First-principles data

Compound & Symmetry & System & expt. & Theory & Result \\
\hline
LiGaH4 (lithium gallium hydride) & I41/a & - & - & PBEsol, harmonic, at constant volume & PBEsol harmonic phonon heat capacity CV at 298 K 78.6 J/(mol K) \\
Sr2H2BrCl & P4mm & - & - & PET-OMAD-S (machine-learned potential) & isotropically averaged linear thermal expansion coefficient (TEC) at 300 K 25.36 10⁻⁶/K; overall Grueneisen parameter (T = 300 K) 1.762; CP(T = 300 K) 115.80 J/(mol K); S(298.15 K) 170.34 J/(mol K) \\
SrZn2As2 & P-3m1 & - & - & PET-OMAD-S (machine-learned potential) & S(298.15 K) 188.75 J/(mol K) \\
Cs2HgS2 (cesium mercury sulfide) & I4/mmm & - & - & a learned potential, harmonic, on a structure that the potential relaxed and DFT didn't & edge ratio ν_high/ν_low of the lowest-lying vibrational band gap predicted by an ML potential (1 for a gapless spectrum) 1.35; vibrational zero-point energy calculated with a machine learning force field 21.4 meV/atom; MLIP vibrational entropy S_vib at 298 K 247.0 J/(mol K) \\
GeBr5Cl & P1 & element: Cl & - & PET-MAD, harmonic (on a structure that the potential relaxed and DFT didn't) & edge ratio ν_high/ν_low of the lowest-lying vibrational band gap predicted by an ML potential (1 for a gapless spectrum) 1.17; vibrational zero-point energy calculated with a machine learning force field 22.0 meV/atom; MLIP vibrational entropy S_vib at 298 K 359.1 J/(mol K); harmonic vibrational heat capacity at T = 298 K using a machine-learning force field (MLFF) 166.6 J/(mol K); average vibrational frequency of Cl from a machine-learning potential 141 cm-1 \\
AuBe & P213 & - & Sommerfeld coefficient 1.85 mJ/(mol K²) (at a low temperature, from the heat capacity, on a polycrystal) & PBEsol with the coupling to phonons & electronic specific heat coefficient γ 2.29 mJ/(mol K²) \\
ThTiAsH & P4/nmm & - & - & PBEsol, harmonic & top-to-bottom frequency ratio of the lowest-lying gap in the PBEsol phonon spectrum (1 when there is no gap) 1.1; zero-point vibrational energy calculated with PBEsol 64.5 meV/atom; PBEsol vibrational entropy S_vib at 298 K 102.8 J/(mol K); PBEsol harmonic phonon heat capacity CV at 298 K 76.8 J/(mol K) \\
Na2MgF4 (sodium magnesium fluoride) & Pbam & - & - & PET-MAD corrected by r2SCAN, by thermodynamic integration & temperature of fusion (T_fus) 959 K; ΔH_fus (DFT-corrected potential) 74.2 kJ/mol; ΔV_fus/V (interatomic potential with DFT correction) 11.7 % \\
hcp TcH & - & element: Tc & - & PET-MAD, harmonic (on a structure that the potential relaxed and DFT didn't) & edge ratio ν_high/ν_low of the lowest-lying vibrational band gap predicted by an ML potential (1 for a gapless spectrum) 2.73; vibrational zero-point energy calculated with a machine learning force field 89.9 meV/atom; MLIP vibrational entropy S_vib at 298 K 33.2 J/(mol K); harmonic vibrational heat capacity at T = 298 K using a machine-learning force field (MLFF) 32.0 J/(mol K); average vibrational frequency of Tc from a machine-learning potential 179 cm-1; rms displacement of Tc along one axis at 298 K from a machine-learned potential 0.055 Å \\
K3TlF4 & R3m & - & - & r2SCAN, harmonic & r2SCAN ZPE 26.3 meV/atom; harmonic vibrational entropy at 298 K from r2SCAN 303.2 J/(mol K); molar heat capacity at constant volume at 298 K (harmonic, r²SCAN) 190.4 J/(mol K) \\
V3Os intermetallic & Fm-3m & - & - & PBEsol, harmonic & top-to-bottom frequency ratio of the lowest-lying gap in the PBEsol phonon spectrum (1 when there is no gap) 1.24; zero-point vibrational energy calculated with PBEsol 44.2 meV/atom; PBEsol vibrational entropy S_vib at 298 K 97.6 J/(mol K); PBEsol harmonic phonon heat capacity CV at 298 K 88.8 J/(mol K) \\
L12 Pt3Sn & - & - & - & DFT (PBEsol) & lowest optical phonon frequency at Γ (imaginary shown as negative) 90.90 cm-1; isotropically averaged linear thermal expansion coefficient (TEC) at 300 K 11.60 10⁻⁶/K; overall Grueneisen parameter (T = 300 K) 3.180; CP(T = 300 K) 101.28 J/(mol K); S(298.15 K) 174.12 J/(mol K) \\